crystal & symmetry & system & theory & result & measured \\
\hline
TlMg2SbO6 & R3 & - & HSE06 & calculated minimum vertical gap between the valence and conduction bands 2.88 eV & - \\
CaAuScTe3 & Cmcm & - & r2SCAN+rVV10 & conduction-band density-of-states effective mass 1.5 m₀; effective density of states at the conduction band edge at 300 K 4.6e+19 cm^-3; energy difference between the first and second conduction bands 0.00 eV; effective mass of holes 0.37 m₀; m_dh* 0.66 m₀; effective valence band density of states (300 K) 1.3e+19 cm^-3 & - \\
YTiIr2Ga & I-4m2 & - & r2SCAN & calculated band gap with SOC 0.00 eV & - \\
CsMnSbCl6 & P312 & - & r2SCAN+U+rVV10 & avg. spin mag. moment per Mn (own + induced) 5 μB & - \\
Ba2ZnFeO6 & Fm-3m & - & r2SCAN+U & oxygen 2p occupation number per atom 5.1; centre of gravity of the occupied O 2p states with respect to the Fermi energy -1.97 eV & - \\
SrAg7Zn5 & Imm2 & - & r2SCAN & real part of the relative permittivity at 633 nm -20; imaginary part of the dielectric constant at a wavelength of 633 nm 12 & - \\
Eu2TeI2 & P-3m1 & - & r2SCAN+rVV10 & site-resolved magnetic moment (Eu) 6.91 μB; site-resolved magnetic moment (Te) -0.07 μB; site-resolved magnetic moment (I) -0.04 μB & - \\
VCoRuSi & P4/nmm & - & r2SCAN & volume per atom 12.1 Å³/atom & - \\
ScFe3C & Pm-3m & - & r2SCAN & principal component of the electric field gradient at the scandium site -0.88 ×10²¹ V/m²; quadrupole asymmetry parameter for scandium 0.00; absolute value of eQV_zz/h at the scandium nucleus 4.68 MHz; highest Sc NQR frequency 1.00 MHz; principal component of the electric field gradient at the iron site -4.70 ×10²¹ V/m²; quadrupole asymmetry parameter for iron 0.48 & - \\
ZnGa3ON3 & P1 & Zn vacancy, site 1a at 0.16 0.82 0.25 & r2SCAN with HSE06 band edges & (-1/-2) double acceptor level above the valence band 1.84 eV; (-1/-2) double acceptor level below the conduction band 0.77 eV & - \\
Ag2Al2TeSe3 & C2 & point defect V_Te & DD-RSH-CAM & (+2/0) transition level above the valence band 1.16 eV; (+2/0) transition level below the conduction band 1.55 eV; (0/-1) acceptor level above the valence band 1.80 eV; (0/-1) acceptor level below the conduction band 0.91 eV; (-1/-2) double acceptor level above the valence band 2.38 eV; (-1/-2) double acceptor level below the conduction band 0.33 eV & - \\
gallium antimonide (GaSb) & C2/m & - & LDA & calculated energy gap 0.00 eV & GaSb (zinc blende, F-43m): band gap = 0.81 eV (0 K, temperature-dependent photoluminescence) \\